In the laboratory, YNiSi (Pnma, 12 atoms per cell, Guinier powder X-ray diffraction) shows a conventional cell volume of 205 Å³.
According to lab measurements, RbZn2BBr2O3 (R32, hexagonal axes, 27 atoms per cell, single crystal, 293 K, single-crystal X-ray diffraction) has a conventional cell volume of 628 Å³.
According to lab measurements, NaYI4O12 (Cc, 144 atoms per cell, 293 K, diffraction) has a conventional cell volume of 2180 Å³.
In the laboratory, EuF2 (fluorite, Fm-3m, Z = 4, 298 K) shows a conventional cell volume of 195 Å³.